Compound  Symmetry  Case  lab value  Functional  Result
rocksalt TaC  -  under 8 GPa  TaC (Fm-3m) at ambient pressure: plasma energy = 7.9 eV (fit to optical phase data)  PBEsol  mean density of states in a window of roughly ±0.2 eV centred on EF 0.304 states/eV per atom; avg. Fermi velocity vF 9.802 10⁵ m/s; direction-averaged Drude plasma frequency 8.416 eV; direction-averaged ρλ 6.860 10⁻¹⁶ Ω m²
tetragonal Ti2HfC3  I4/mmm  -  -  PBE  mean density of states in a window of roughly ±0.2 eV centred on EF 0.140 states/eV per atom
hexagonal ReB2  P6_3/mmc  -  -  WC  mean density of states in a window of roughly ±0.2 eV centred on EF 0.211 states/eV per atom
rock-salt HfN  Fm-3m  +3% uniaxial strain along [001]  HfN (Fm-3m): plasma energy = 8.09 eV (film, 295 K, Drude-Lorentz fit to published optical spectra), plasma energy = 8.01 eV (film, 295 K, Drude-Lorentz fit to published optical spectra)  r²SCAN  mean density of states in a window of roughly ±0.2 eV centred on EF 0.305 states/eV per atom; avg. Fermi velocity vF 10.73 10⁵ m/s; direction-averaged Drude plasma frequency 9.187 eV; intraband plasma frequency ωp (E ∥ ab) 9.310 eV; Drude plasma energy ħω_p along the c axis 8.934 eV; direction-averaged ρλ 6.691 10⁻¹⁶ Ω m²